## BaO$_2$ (barium peroxide) in Immm, No. 71
optB88-vdW results
remark: without LO-TO splitting
maximum zone-center phonon frequency (no LO-TO splitting): 799 1/cm
observed: BaO2 (I4/mmm): highest zone-centre phonon = 843 cm⁻¹ (powder, Raman)

## NiB$_4$ in R$\bar{3}$m, No. 166, under biaxial strain of -1% in the (0001) plane
MACE-MPA-0 (machine-learned potential) results
remark: without LO-TO splitting
maximum zone-center phonon frequency (no LO-TO splitting): 735 1/cm

## NiWO4 in P2/c
PBEsol+U results
remark: without LO-TO splitting
maximum zone-center phonon frequency (no LO-TO splitting): 880 1/cm
observed: highest zone-centre phonon = 890 cm⁻¹ (wolframite, monoclinic P2/c, powder, Raman spectroscopy)

## ZrAg$_5$ in Cmmm, No. 65, fixed ZrPd$_5$ cell
hybrid DFT (HSE06) results
remark: without LO-TO splitting
maximum zone-center phonon frequency (no LO-TO splitting): 227 1/cm

## K$_2$CoS$_2$ in Ibam, No. 72
r2SCAN+rVV10 results
remark: without LO-TO splitting
maximum zone-center phonon frequency (no LO-TO splitting): 317 1/cm

## ZrPt$_2$Si$_2$ in I4/mmm, No. 139
DFT-LDA results
remark: without LO-TO splitting
maximum zone-center phonon frequency (no LO-TO splitting): 567 1/cm

## MgCd$_2$ZnO$_4$ in Amm2, No. 38
DFT (r2SCAN) results
remark: without LO-TO splitting
maximum zone-center phonon frequency (no LO-TO splitting): 518 1/cm

## KInSe in Cmcm, No. 63
DFT (r2SCAN) results
remark: without LO-TO splitting
maximum zone-center phonon frequency (no LO-TO splitting): 191 1/cm